Simulation summary

At the r²SCAN level, Na2TeO4 [Pbcn] shows a nearest neighbours (Te–O) of 1.85 Å and a nearest neighbours (Na–O) of 2.22 Å.

At the r²SCAN level, Hf3Mn2Fe [P4/mmm] shows a states at the Fermi level of 0.76 per eV per atom.

According to r²SCAN, LuMn4P2 [P42/mnm] has a net magnetic moment of 0.00 μB/atom.

In the lab, SrF2 (Fm-3m) at ambient pressure shows a volume of 15.54 Å³/atom (diffraction). According to PET-OMat-S (machine-learned potential), Ni2In-type strontium difluoride (under 12 GPa) has a volume of 12.8 Å³/atom.

At the r²SCAN+U level, Mn2TeO6 [Pbcm, No. 57] shows a net magnetic moment of 0.89 μB/atom.

At the r²SCAN level, Ag7Cd [Fm-3m] shows a formation energy of -0.02 eV/atom.

As measured, TiCr2 (P63/mmc) has a volume of 14.05 Å³/atom (diffraction). At the PET-OMAD-S (machine-learned potential) level, TiCr2 [Fd-3m] shows a volume of 13.0 Å³/atom.

According to r²SCAN with HSE06 band edges, a F-on-O substitution (F_O) in alpha-strontium metasilicate (Wyckoff position 8f (0.22, 0.41, 0.38), at the chemical potential limit most favorable to the defect) has a formation energy with Fermi level at valence band top (charge +1) of -3.08 eV, a formation energy with Fermi level at valence band top (charge 0) of 2.31 eV and a formation energy with Fermi level at valence band top (charge -1) of 6.85 eV.

According to PBEsol, Y2Cu2Ge [Cmmm, No. 65] has a volume of 19.0 Å³/atom.

According to r²SCAN, Ta6NbRh [Amm2, No. 38] has a plasma frequency of 6.36 eV, a rms Fermi velocity of 6.18 ×10⁵ m/s, a resistivity times mean free path of 8.10 ×10⁻¹⁶ Ω m², a lowest plasma frequency of 6.28 eV, a highest plasma frequency of 6.43 eV and a resistivity times mean free path along best axis of 8.00 ×10⁻¹⁶ Ω m².

At the r²SCAN+rVV10 level, LaAg2Cl5 [C2/c, No. 15] shows a volume of 26.6 Å³/atom.

At the r²SCAN+rVV10 with HSE06 band edges level, the NbS2/monolayer ZrS2 contact (remark: this method failed a lab check: a barrier's change between two contacts, against spectra) shows an electron barrier of 1.13 eV and a hole barrier of 0.855 eV.

At the r²SCAN level, a (201)-oriented Hf2Ta2C3 surface [C2/m, No. 12] (outermost layer Hf, subsurface C) shows a work function of 3.28 eV.

At the r²SCAN+rVV10 level, CsPd2Bi [Pmmn, No. 59] shows a field gradient Vzz (Cs) of -11.8 ×10²¹ V/m², a field gradient's asymmetry (Cs) of 0.00, a quadrupole coupling size (Cs) of 0.978 MHz, a highest NQR line (Cs) of 0.210 MHz, a field gradient Vzz (Pd) of 4.78 ×10²¹ V/m² and a field gradient's asymmetry (Pd) of 0.03.

According to r²SCAN+rVV10, RaHCl [P4/nmm, No. 129] has an energy above hull of 0.0 meV/atom, a cohesive energy of 3.60 eV/atom, a density of 5.81 g/cm³ and a formation energy with spin-orbit coupling of -1.828 eV/atom.

At the PBEsol level, Hf2NbCN2 [I4mm, No. 107] shows a lowest optical phonon at the zone centre (negative if imaginary) of 129.2 cm⁻¹.